Calculated properties

Q: What does DFT-r2SCAN give for Sm3NiAlS7 [#173]?
A: The high-frequency edge of the phonon DOS is 494 cm^-1, the highest LO phonon frequency at Γ is 493 cm^-1, the phonon band center is 208 cm^-1, the Debye temperature ΘD based on the mean phonon frequency ⟨ω⟩ is 399 K, the maximum phonon gap is 71 cm^-1 and the ZPE is 38.7 meV atom⁻¹.

Task: estimate the DFT-r2SCAN result for EuGaSn [#194] (remark: may be too low, without LO-TO splitting).
Answer: high-frequency edge of the phonon DOS 198 cm^-1

Q: What does r2SCAN+U give for Mg4FeO5 [P-1]?
A: The high-frequency edge of the phonon DOS is 685 cm^-1, the highest LO phonon frequency at Γ is 685 cm^-1, the phonon band center is 375 cm^-1, the Debye temperature ΘD based on the mean phonon frequency ⟨ω⟩ is 720 K, the maximum phonon gap is 0 cm^-1 and the ZPE is 69.8 meV atom⁻¹.

When Cu2ZnSnS4 (I-4) is measured, the Debye temperature is 294 K (polycrystal, calorimetric, relaxation calorimetry).
Q: What does DFT-r2SCAN give for Cu2ZnSnS4 [#112]?
A: The high-frequency edge of the phonon DOS is 358 cm^-1, the phonon band center is 198 cm^-1, the Debye temperature ΘD based on the mean phonon frequency ⟨ω⟩ is 380 K, the maximum phonon gap is 71 cm^-1, the ZPE is 36.8 meV atom⁻¹ and the constant-volume specific heat (Cv, 298 K) is 0.414 kJ/(kg K).